{"compound": "rhombohedral RuNb4", "space_group": "R-3m", "method": "HSE06", "incompressibility [GPa]": 218}
{"compound": "cubic gallium tantalate", "space_group": "F-43m", "method": "r2SCAN", "incompressibility [GPa]": 99}
{"compound": "monoclinic Ta3Nd2Si4", "space_group": "P21/c", "method": "r2SCAN", "incompressibility [GPa]": 146}
{"compound": "hexagonal NbLaSi3", "space_group": "P63/mmc", "method": "r2SCAN", "incompressibility [GPa]": 120}
{"compound": "rhombohedral Ni3PtCo", "space_group": "R3m", "method": "PBEsol", "incompressibility [GPa]": 238}
{"compound": "orthorhombic perovskite strontium hafnate", "space_group": "Pnma", "method": "r2SCAN", "incompressibility [GPa]": 167}
{"compound": "Mg2PdPt9", "space_group": "P4/mmm", "method": "r2SCAN", "incompressibility [GPa]": 221}
{"compound": "tetragonal AgTiHfMg", "space_group": "P4mm", "method": "PET-MAD-S 1.6 (machine-learned potential)", "incompressibility [GPa]": 77}
{"compound": "Lu2Se3", "space_group": "Fddd", "method": "r2SCAN", "incompressibility [GPa]": 48}
{"compound": "tetragonal Zn4AgSr2Si3", "space_group": "P-4m2", "method": "r2SCAN", "incompressibility [GPa]": 71}
{"compound": "tetragonal BiSc4Sb3Te4", "space_group": "I4mm", "method": "PBEsol", "incompressibility [GPa]": 53}
{"compound": "monoclinic ordered NaIn0.4Ga0.6O2", "space_group": "C2/m", "method": "r2SCAN+rVV10", "incompressibility [GPa]": 126}
{"compound": "Sb2S3", "space_group": "C2/m", "observed": "Sb2S3 (Pnma): bulk modulus 27.2 GPa (300 K, synchrotron powder XRD)", "method": "r2SCAN+rVV10", "incompressibility [GPa]": 15}